{"formula": "Ca5ZnPb3", "sg": "P63/mcm, no. 193", "xc": "r2SCAN meta-GGA", "cell volume per atom [Å^3/atom]": 29.7}
{"formula": "Ti2CrRu", "sg": "Fm-3m, no. 225", "xc": "GGA-PBEsol", "cell volume per atom [Å^3/atom]": 13.9}
{"formula": "NaHf2N3", "sg": "P-3m1", "case": "-0.5% biaxial strain in the (0001) plane", "xc": "GGA-PBEsol", "cell volume per atom [Å^3/atom]": 12.4}
{"formula": "C6H15N3O7", "sg": "P21, no. 4", "case": "external pressure of 3 GPa", "xc": "PET-OMat-S+D3(BJ) (machine-learned potential)", "cell volume per atom [Å^3/atom]": 7.6, "measured": "C6H15N3O7 (P21) at ambient pressure: volume = 8.83 Å³/atom (293 K, diffraction)"}
{"formula": "C2H10CeCl3O3", "sg": "P-1", "xc": "r2SCAN+rVV10", "cell volume per atom [Å^3/atom]": 11.6, "measured": "volume = 12.06 Å³/atom (150 K, diffraction)"}
{"formula": "IrMo17S36", "sg": "Cm, no. 8", "xc": "HSE06+D3", "cell volume per atom [Å^3/atom]": 16.7}
{"formula": "PbBi2O4", "sg": "C2/m", "xc": "r2SCAN+rVV10", "cell volume per atom [Å^3/atom]": 17.8}
{"formula": "Co2ScO6", "sg": "P-31m, no. 162", "xc": "PET-OMat-S (machine-learned potential)", "cell volume per atom [Å^3/atom]": 10.1}